Calculated properties

According to r2SCAN, Mg7InGa5 (#44) has an energy above hull of 106 meV/atom, a cohesive energy of 2.26 eV/atom, a states at Fermi level of 0.36 per eV per atom, an unenhanced Sommerfeld coefficient of 11.2 mJ/(mol K²) and a density of 3.96 g/cm³.
At the r2SCAN level, CBBF (CsBe2(BO3)F2) (#155) shows a vibrational entropy (50 K) of 24.3 J/(mol K), a vibrational entropy (100 K) of 57.6 J/(mol K), a vibrational entropy (200 K) of 116.1 J/(mol K), a vibrational entropy (298 K) of 165.6 J/(mol K), a vibrational entropy (600 K) of 282.6 J/(mol K) and a vibrational entropy (1000 K) of 385.2 J/(mol K).
According to r2SCAN, Sc2Co3Si5 (C2/c) has an energy above hull of 0.0 meV/atom, a cohesive energy of 5.24 eV/atom, a states at Fermi level of 0.28 per eV per atom, an unenhanced Sommerfeld coefficient of 6.7 mJ/(mol K²) and a density of 4.99 g/cm³.
According to r2SCAN, Y6Ni2Al (#71) has an energy above hull of 0.0 meV/atom, a cohesive energy of 4.48 eV/atom, a states at Fermi level of 0.88 per eV per atom, an unenhanced Sommerfeld coefficient of 18.63 mJ/(mol K²) and a density of 4.98 g/cm³.
According to r2SCAN, NiIr3 (#139) has an energy above hull of 18 meV/atom, a cohesive energy of 6.50 eV/atom, a states at Fermi level of 1.00 per eV per atom, an unenhanced Sommerfeld coefficient of 9.40 mJ/(mol K²), a density of 19.65 g/cm³ and a formation energy with spin-orbit coupling of 0.001 eV/atom.
At the r2SCAN level, Sr2TiIrO6 (#225) shows an energy above hull of 0.0 meV/atom, a cohesive energy of 5.90 eV/atom, a states at Fermi level of 0.27 per eV per atom, an unenhanced Sommerfeld coefficient of 6.5 mJ/(mol K²), a density of 7.03 g/cm³ and a formation energy with spin-orbit coupling of -2.673 eV/atom.
According to r2SCAN, cristobalite-type BPO4 (I-4) (at 12 GPa) has a lowest optical phonon at the zone centre (negative if imaginary) of 299.9 cm⁻¹, a mean linear thermal expansion coefficient at 300 K of 4.953 10⁻⁶/K, a mean Grüneisen parameter at 300 K of 0.649, a heat capacity at constant pressure at 300 K of 73.74 J/(mol K) and an entropy at 298.15 K of 53.988 J/(mol K). Measurements on BPO4 (I-4) at ambient pressure find a linear thermal expansion coefficient of 9.4 10⁻⁶/K (powder, 298 to 1173 K, high-temperature X-ray diffraction).
According to r²SCAN+rVV10, LaScSe3 (Pnma) has a vibrational entropy (50 K) of 21.5 J/(mol K), a vibrational entropy (100 K) of 68.0 J/(mol K), a vibrational entropy (200 K) of 139.0 J/(mol K), a vibrational entropy (298 K) of 185.5 J/(mol K), a vibrational entropy (600 K) of 270.5 J/(mol K) and a vibrational entropy (1000 K) of 334.0 J/(mol K).
According to PBEsol+DMFT, Au3Ni (#194) has an electronic heat capacity coefficient γ of 11.036 mJ/(mol K²).
At the r²SCAN+U+rVV10 level, Na2AgMnBr6 (P1) shows an energy above hull of 39 meV/atom, a states at Fermi level of 0.17 per eV per atom, an unenhanced Sommerfeld coefficient of 4.0 mJ/(mol K²) and a density of 4.26 g/cm³.
At the r2SCAN level, MoNi12Sn3 (P4/mmm) shows an energy above hull of 25 meV/atom, a cohesive energy of 4.54 eV/atom, a states at Fermi level of 0.58 per eV per atom, an unenhanced Sommerfeld coefficient of 22.1 mJ/(mol K²), a density of 9.75 g/cm³ and a formation energy with spin-orbit coupling of -0.089 eV/atom.
According to PBEsol+DMFT, Ti4Mo3 (#8) has an electronic heat capacity coefficient γ of 23.513 mJ/(mol K²).
According to r2SCAN, Sc2Pt4GaSi3 (P-4m2) has an energy above hull of 70 meV/atom, a cohesive energy of 5.77 eV/atom, a states at Fermi level of 0.50 per eV per atom, an unenhanced Sommerfeld coefficient of 11.8 mJ/(mol K²), a density of 10.37 g/cm³ and a formation energy with spin-orbit coupling of -1.000 eV/atom.
At the r²SCAN+rVV10 level, CsRbAuSb (#11) shows a vibrational entropy (50 K) of 63.2 J/(mol K), a vibrational entropy (100 K) of 119.6 J/(mol K), a vibrational entropy (200 K) of 184.4 J/(mol K), a vibrational entropy (298 K) of 223.6 J/(mol K), a vibrational entropy (600 K) of 292.8 J/(mol K) and a vibrational entropy (1000 K) of 343.6 J/(mol K).
According to r²SCAN+rVV10, Cr2Te3 (R-3) has an energy above hull of 0.0 meV/atom, a cohesive energy of 3.46 eV/atom, a states at Fermi level of 0.22 per eV per atom, an unenhanced Sommerfeld coefficient of 2.60 mJ/(mol K²), a density of 6.43 g/cm³ and a formation energy with spin-orbit coupling of -0.452 eV/atom. Measurements on Cr2Te3 (P-31c) find a density of 7 g/cm³.
At the r²SCAN+rVV10 level, CaAlC (#166) shows an energy above hull of 94 meV/atom, a cohesive energy of 4.80 eV/atom, a states at Fermi level of 0.25 per eV per atom, an unenhanced Sommerfeld coefficient of 1.74 mJ/(mol K²) and a density of 2.62 g/cm³.